Simulation summary

PBE gives cubic SrVO3 (space group Pm-3m) (at 12 GPa) a length of lattice vector a of 3.790 Å, a crystal density of 5.689 g cm⁻³, a mean nearest-neighbour (NN) spacing of 2.052 Å and a ⟨dNN⟩ (Sr site, 12-fold coordination) of 2.680 Å. In experiments on SrVO3 (Pm-3m) at ambient pressure, a = 3.84 Å (diffraction).

PBEsol gives CuAu-ordered Ga0.5Al0.5N a bulk modulus B0 of 195 GPa.

r2SCAN with independent particles and HSE06's gap, at long wavelengths gives NaY3SiS7 (space group P63, No. 173) an independent-particle birefringence Δn in the long-wavelength limit of 0.021 and an index of refraction n(λ → ∞) at the independent-particle level of 2.47.

r2SCAN gives gamma-TiAl (space group P4/mmm, No. 123) (remark: without LO-TO splitting) a highest Γ-point phonon frequency of 316 1/cm.

PBE gives MnAlSi (space group P4mm, No. 99) a crystal density of 4.97 g cm⁻³, a formation energy ΔEcp relative to the most competing phases of 58 meV per atom, a cohesion energy of 4.32 eV/atom and a density of states at the Fermi energy of 0.25 per eV per atom.

r2SCAN gives NaB2CN (space group Pbcm) a crystal density of 2.22 g cm⁻³, a formation energy ΔEcp relative to the most competing phases of -11 meV per atom and a cohesion energy of 5.84 eV/atom.

r2SCAN, harmonic gives YSiH (space group Cmcm, No. 63) (element: H) an RMS displacement of H along one axis at 298 K (r2SCAN) of 0.144 Å.

MACE-MPA-0+D3(BJ) (machine-learned potential) predicts that an isolated sheet of Bi3SbSe2Te4 (space group Pm, No. 6) (1L) has a cleavage energy of 0.45 J m-2.